DFT-r2SCAN run on Gd4Ga2O9 (P21/c), at 300 K finished: phonon thermal conductivity along the a axis = 2.8 W/m·K, b-direction phonon thermal conductivity kph = 2.6 W/m·K, lattice thermal conductivity along the c axis = 2.3 W/m·K
r2SCAN+rVV10 run on C6H6N2O2 (#14) finished: dNN(H–N) = 1.01 Å, dNN(C–H) = 1.08 Å, dNN(O–N) = 1.24 Å, dNN(C–N) = 1.34 Å
DFT-r2SCAN run on (NH4)2NaAlF6 (#225), (111) surface finished: surface formation energy = 0.45 J/m^2
SCAN+rVV10 run on Pb3Bi2Te6 (#166) finished: E_f = -0.27 eV/atom
r2SCAN shifted to the HSE06 gap run on BiAlTeO6 (#163) finished: direct-transition absorption onset at α = 1 × 10⁴ cm⁻¹ = 4.07 eV, computed absorption onset relative to the band gap = 0.30 eV, direct-transition absorption onset at α = 10 × 10⁴ cm⁻¹ = 4.50 eV, α_direct at λ = 589 nm = 0.00 per μm, η_max of an ideal 0.5 μm thick solar cell (direct transitions only) = 0.0 %
revTPSS run on barium disilicide (#191), +1% uniaxial deformation along [11-20] finished: volume = 24.5 A^3/atom; vs measured: unstrained BaSi2 (P6/mmm): volume = 26.87 Å³/atom (diffraction)
r2SCAN+rVV10 run on Ta2C(01-11) (P-3m1)/Au(100) (Fm-3m) interface finished: work of separation (WoS) = 3.26 J/m^2, shortest distance across the interface = 2.26 Å, ΔΦ (Ta2C relative to Au) = -0.701 eV
r2SCAN + spin-orbit coupling run on NaCuO (#139) (remark: The holes are so heavy that they may hop rather than move in bands, which the calculation assumes) finished: equilibrium electron-hole pair density of the undoped crystal at 900 K = 2e+16 cm⁻³
r2SCAN+U run on Y2AlCrO6 (#14) finished: hull distance = 3 meV/atom, crystal density = 5.53 g/cc
DFT-r2SCAN run on Pb2MgUO6 (#14) finished: volume = 14.1 A^3/atom
r2SCAN+rVV10 run on C11H11NO6 (#2) finished: average Bader volume per C atom = 8.6 Å3, average Bader volume per H atom = 5.4 Å3, average Bader volume per O atom = 16.6 Å3, average Bader volume per N atom = 7.1 Å3
DFT-HSE06 run on hcp Zn (P63/mmc) finished: lattice constant a = 2.642 Å, c lattice constant = 5.065 Å; vs measured: a = 2.665, c = 4.947 Å (hcp, 298 K)
r2SCAN+U run on NaCrTi2O6 (#15) finished: energy offset ΔE to the next same-spin valence band = 0.00 eV
r2SCAN with HSE06 band edges run on Li2MgSi (P-43m), Al on Si's site, in the growth that favours it most finished: ΔEf(q = 0) with the Fermi energy at the VBM = 0.75 eV, ΔEf(q = -1) with the Fermi energy at the VBM = 0.75 eV
r2SCAN + spin-orbit coupling run on Sr2Mg(BO3)2 (#12), electrons in the conduction band finished: Seebeck coefficient at 300 K and a carrier concentration of 1e+18 cm⁻³ = -446 μV/K, Seebeck coefficient at 300 K and a carrier concentration of 1e+19 cm⁻³ = -253 μV/K, Seebeck coefficient at 300 K and a carrier concentration of 1e+20 cm⁻³ = -95 μV/K, Seebeck coefficient at 300 K and a carrier concentration of 1e+21 cm⁻³ = -34 μV/K
DFT-r2SCAN run on NbW (#227) (remark: metallic, and in good metals electrons carry most of the heat) finished: electronic thermal conductivity LσT at 300 K (Wiedemann–Franz) = 120 W/m·K, B/G ratio = 3.22, speed of sound (longitudinal) = 5.03 km s⁻¹, transverse wave speed cT = 2.35 km s⁻¹, average sound velocity = 2.65 km s⁻¹, T_Debye = 308 K, κ_min = 0.83 W/m·K
DFT-r2SCAN run on CsLiCdP2O7 (Pmc21) finished: elastic modulus c44 = 18.0 GPa, elastic modulus c55 = 27.6 GPa, elastic modulus c66 = 30.1 GPa
DFT-r2SCAN run on TaNb4Sb4 (#87) finished: 400–700 nm absorption cross section per volume of a sphere in water in the small-particle limit = 13 μm²/μm³, 700–1350 nm absorption cross section per volume of a sphere in water in the small-particle limit = 4.9 μm²/μm³
rVV10 run on Hf2SnS2Se4 (#156), -1.5% equibiaxial strain in (0001) finished: volume = 24.6 A^3/atom
DFT-r2SCAN run on Y4GaAsS2 (#10) finished: average Bader charge of Y = 1.75 e, average Bader charge of Ga = -1.93 e, average Bader charge of As = -1.91 e, average Bader charge of S = -1.57 e
r2SCAN+rVV10 with HSE06 band edges run on Mo0.75W0.25S2/WTeS heterobilayer (remark: this method failed a lab check: barrier for holes) finished: valence-band edge of WTeS above that of Mo0.75W0.25S2 = 0.140 eV
DFT-r2SCAN run on BaHf2CuAs4 (Cmcm) finished: 400–700 nm absorption cross section per volume of a sphere in water in the small-particle limit = 15 μm²/μm³, 700–1350 nm absorption cross section per volume of a sphere in water in the small-particle limit = 5.5 μm²/μm³
r2SCAN+rVV10 run on XeF2(101) (I4/mmm)/ZnGa2Se4(001) (I-4) interface finished: shortest distance across the interface = 1.77 Å
r2SCAN+D3(BJ) run on V3S2 (I4/mmm), at 1.5 GPa finished: minimum optical phonon frequency ω_min at the Γ point (imaginary modes negative) = 91.46 1/cm